DFT results

Within Boltzmann equation in r²SCAN+U, delafossite cuprous ferrite (remark: without scattering by spins) is found to have a ratio of the best direction's lattice thermal conductivity to the worst's at 300 K by the Boltzmann equation in r2SCAN+U of 1.90, a lattice thermal conductivity in its worst direction at 300 K by the Boltzmann equation in r2SCAN+U of 17.14 W/(m K) and a mean lattice thermal conductivity at 300 K by the Boltzmann equation in r2SCAN+U of 22.28 W/(m K). Measurements on it find a thermal conductivity of 6 W/(m K) (304 K).
orthorhombic InMnBiO₅ (Pbam) was studied in Boltzmann equation in r²SCAN+U (remark: without scattering by spins), where its ratio of the best direction's lattice thermal conductivity to the worst's at 300 K by the Boltzmann equation in r2SCAN+U equals 2.04, its lattice thermal conductivity in its worst direction at 300 K by the Boltzmann equation in r2SCAN+U equals 2.82 W/(m K) and its mean lattice thermal conductivity in r2SCAN+U at 300 K equals 3.99 W/(m K).
rhombohedral VCaO₂ (R3̄m) was studied in Boltzmann equation in r²SCAN+U (remark: without scattering by spins), where its ratio of the best direction's lattice thermal conductivity to the worst's at 300 K by the Boltzmann equation in r2SCAN+U equals 1.23, its lattice thermal conductivity in r2SCAN+U at 300 K in the worst direction equals 27 W/(m K) and its mean lattice thermal conductivity at 300 K by the Boltzmann equation in r2SCAN+U equals 31.05 W/(m K).
tetragonal NbFeMg₃₀O₃₂ (P4/mmm) was studied in Boltzmann equation in r²SCAN+U (remark: without scattering by spins), where its ratio of the best direction's lattice thermal conductivity to the worst's at 300 K by the Boltzmann equation in r2SCAN+U equals 1.02, its lattice thermal conductivity in r2SCAN+U at 300 K in the worst direction equals 18.5 W/(m K) and its mean lattice thermal conductivity at 300 K by the Boltzmann equation in r2SCAN+U equals 18.68 W/(m K).